Calculated properties

formula	symmetry	system	method	result	expt.
LaO7U2	P2_1/m	-	DFT-HSE06	calculated direct band gap 2.20 eV	-
AgCl6Np	R-3	-	DFT-HSE06	calculated direct band gap 1.66 eV	-
monoclinic double perovskite CrO6SbSr2	C2/m	-	GW (G0W0 from r2SCAN)	calculated direct band gap 3.43 eV; calculated band gap with SOC 3.43 eV; quasiparticle weight at the valence band maximum 0.72; quasi-particle pole strength at the conduction band bottom 0.75	-
CaYAlO4	I4mm	-	DFT-HSE06	calculated direct band gap 5.75 eV	-
BaFLiS	P4/nmm	-	DFT-HSE06	calculated direct band gap 4.62 eV; calculated band gap with SOC 4.58 eV	-
ordered ZnSiSb0.5As1.5	C2	-	DFT-HSE06	calculated direct band gap 1.38 eV	-
LiLuN4O12	I-4	-	DFT-HSE06	calculated direct band gap 5.75 eV; crystal density 1.39 g/cm^3; ΔE vs. competing phases 8 meV atom⁻¹	-
α-Na3O12P3Sc2	-	-	DFT-r2SCAN	calculated direct band gap 5.47 eV	-
vacancy-ordered double perovskite cesium hexachlorohafnate	-	-	DFT-HSE06	calculated direct band gap 5.54 eV	optical gap 5.6 eV (powder, photoluminescence excitation maximum of the intrinsic 375 nm emission)
TaOCl2	C2/m	-	DFT-HSE06	calculated direct band gap 1.91 eV; calculated band gap with SOC 1.80 eV; calculated Eg^dir (with SOC) 1.90 eV	-
NbO5Se	P1	-	DFT-HSE06	calculated direct band gap 4.32 eV; calculated band gap with SOC 4.18 eV	-
MgAlCH	R-3m	-	DFT-HSE06	calculated direct band gap 3.74 eV; crystal density 2.56 g/cm^3; ΔE vs. competing phases 38 meV atom⁻¹	-
AlFeH3	Cmcm	-	DFT-HSE06	calculated direct band gap 1.20 eV; calculated band gap with SOC 1.18 eV	-
C12H8Cl2N2Pb	C2/c	-	r2SCAN+rVV10	calculated direct band gap 2.44 eV; calculated band gap with SOC 2.40 eV	-
KLuO8Se2	R-3	-	DFT-HSE06	calculated direct band gap 6.00 eV; calculated band gap with SOC 5.97 eV	-
O6RbScSe2	P6_3mc	-	BEEF-vdW	calculated direct band gap 4.17 eV	optical gap 4.9 eV (298 K, UV-vis diffuse reflectance)
SrCaZnN2	I4mm	-	DFT-r2SCAN	calculated direct band gap 1.20 eV	-
ordered Ba0.5Sr0.5Ni2V2O8	I-4c2	-	r2SCAN+U	calculated direct band gap 3.25 eV	-
CaPdScO4	C2/c	-	DFT-r2SCAN	calculated direct band gap 0.97 eV	-
Cl8FrIn3	P-3m1	-	DFT-HSE06	calculated direct band gap 3.69 eV; calculated band gap with SOC 3.43 eV; calculated Eg^dir (with SOC) 3.68 eV	-
kroehnkite Na2Cu(SO4)2·2H2O	-	-	DFT-HSE06	calculated direct band gap 4.24 eV	-
CrHfLiSe4	P2/m	-	DFT-HSE06	calculated direct band gap 1.49 eV; calculated band gap with SOC 1.28 eV	-
alpha-lead monoxide	P4/nmm	-	HSE06+D3	calculated direct band gap 3.31 eV; calculated band gap with SOC 1.71 eV; crystal density 9.70 g/cm^3; ΔE vs. competing phases -173 meV atom⁻¹	smallest direct gap 2.84 eV (300 K, optical absorption), band gap 1.94 eV (an indirect gap, at 300 K, by optical absorption, on a single crystal), density 9.14 g/cm³ (litharge)
RbSe2Y	R-3m	-	r2SCAN+rVV10	calculated direct band gap 3.07 eV	-
Cs2NiPuO6	C2/m	-	r2SCAN+U	calculated direct band gap 0.79 eV; calculated band gap with SOC 0.69 eV	-
CMg4N4	Pnma	-	DFT-HSE06	calculated direct band gap 3.23 eV	-
alphaII-vanadium oxyphosphate	-	-	DFT-HSE06	calculated direct band gap 3.72 eV; calculated band gap with SOC 3.65 eV	-
Mg3Sb2	P-3m1	on the r2SCAN+rVV10 structure	PBE0	calculated direct band gap 2.41 eV	-
Ca2Na3O6Pa	C2/m	-	DFT-r2SCAN	calculated direct band gap 3.89 eV; calculated band gap with SOC 3.64 eV	-
In2O6U	P321	-	DFT-HSE06	calculated direct band gap 3.87 eV	-
ZnInGaTeSe3	P1	-	r2SCAN+rVV10	calculated direct band gap 1.55 eV; calculated band gap with SOC 1.44 eV	-
zircon-type scandium orthoarsenate	I4_1/amd	-	DFT-r2SCAN	calculated direct band gap 4.70 eV	-